Computed values

r2SCAN+rVV10 with HSE06 band edges run on YP (100)/ZnTe (100) interface (remark: this method failed a lab check: a barrier's change between two metals on one substrate) finished: Ec − EF at the interface = 1.78 eV, EF − Ev at the interface = 0.252 eV
DFT (r2SCAN) run on Al2Ge2O7 [C2/c], temperature: 600 K finished: cutoff frequency for 50% of the phonon heat transport = 62 cm⁻¹, cutoff frequency for 90% of the phonon heat transport = 257 cm⁻¹
r2SCAN with hybrid band edges run on film of a-B0.9Hf0.1O1.55 on GaN (remark: a learned potential made the glass) finished: valence band offset of GaN with respect to B0.9Hf0.1O1.55 = 1.94 eV
hybrid DFT (HSE06) run on β-iron disilicide finished: lattice parameter along the a axis = 9.779 angstrom, unit cell dimension b = 7.651 angstrom, c-axis lattice parameter = 7.728 angstrom, crystal density = 5.148 g/cm³, mean NN distance = 2.295 angstrom, minimum first-shell coordination distance d_min of Fe = 2.293 angstrom [expt.: a = 9.863, b = 7.791, c = 7.833 Å (diffraction, on the paper's own axes), density 4.75 g/cm³ (pycnometry)]
DFT (r2SCAN) run on La3Au9Ga2 [Immm] finished: ε2 at 3 eV excluding the intraband (Drude) term = 8.7, ε2 at 5 eV excluding the intraband (Drude) term = 7.1
DFT (r2SCAN) run on YSc2SnC [P4/mmm] finished: volume = 20.2 Å³ per atom
r2SCAN+rVV10 with HSE06 band edges run on Al2SiTe [I-42d], silicon vacancy (VSi) (remark: further charges may be stable) finished: ε(0/2+) − Ev = 0.28 eV, Ec − ε(0/2+) = 1.31 eV, ε(-/0) − Ev = 1.13 eV, Ec − ε(-/0) = 0.45 eV, ε(2-/-) − Ev = 1.24 eV, Ec − ε(2-/-) = 0.34 eV
r2SCAN+U run on ordered Ba0.2Sr0.8MoO3 [P4/mmm] finished: DOS at the Fermi level = 0.12 per eV per atom
hybrid DFT (HSE06) run on MgBe2Zn2S5 [R3m], R3m order with 10% unlike pairs finished: volume = 18.1 Å³ per atom
DFT (r2SCAN) run on AgPbScF6 [P-31c] finished: hole effective mass mh* in the (001) plane = 24 m_e, hole eff. mass (c direction) = 18 m_e
r2SCAN+U run on CoV3(PO4)6 [P1] finished: Co magnetic moment = 3.11 μB
DFT (r2SCAN) run on Sc2S1.9Se1.1 [Fddd], random alloy finished: enthalpy of formation = -2.11 eV atom⁻¹
DFT (r2SCAN) run on LaZnTl [P63/mmc] finished: B0 = 59 GPa
DFT (PBEsol) run on Ta3V8Au [P3m1] finished: c33 = 304.2 GPa, c44 = 66.06 GPa, Poisson's ratio (Voigt–Reuss–Hill average) = 0.340
r2SCAN + SOC run on Mn2AuC [P63/mmc] finished: magnetocrystalline anisotropy coefficient = -2.46 MJ/m³, E_MCA = -0.38 meV per magnetic atom
DFT (r2SCAN) run on PtAgAu [C2/m] finished: mean Pt Bader volume = 17.4 Å3, mean Ag Bader volume = 14.9 Å3, mean Au Bader volume = 17.4 Å3
DFT (r2SCAN) run on silicon(IV) oxide [Ia-3d] finished: B0 = 80 GPa [expt.: SiO2 (amorphous): bulk modulus 38 GPa (293 K)]
hybrid DFT (HSE06) run on Na2AuCoO4 [Amm2], (010) surface, 9.0 Å film (remark: not the ground state) finished: calculated band gap = 2.57 eV
WC run on ordered CsLaS0.5Se1.5 [P3m1], biaxially strained by +1.5% in the (0001) plane finished: energy relative to the unstrained structure = 3.267 meV per atom, avg. in-plane stress (+ = tension) = 1.021 GPa
rVV10 run on TaWSe3S [Pm] finished: near-Fermi-level density of states (DOS, window half-width ≈ 0.2 eV) = 0.537 states/eV per atom, Hill-averaged shear modulus GH = 31.38 GPa, E_VRH = 78.21 GPa, Poisson's ratio (Voigt–Reuss–Hill average) = 0.246
HSE06+D3(BJ) run on CoAsO4 [C2/m], 6 GPa finished: lowest zone-center optical phonon frequency (negative if imaginary) = 254.1 cm⁻¹
r2SCAN+rVV10 run on K2NaAsI6 [R3] finished: calculated band gap = 2.40 eV
r2SCAN+rVV10 with HSE06 band edges run on Fm-3m NaH(100) on P63mc AlN(10-10) finished: valence band offset of NaH with respect to AlN = -1.10 eV, conduction band offset of NaH with respect to AlN = -1.85 eV
r2SCAN+rVV10 run on RhPdB [P21/m] finished: B0 = 228 GPa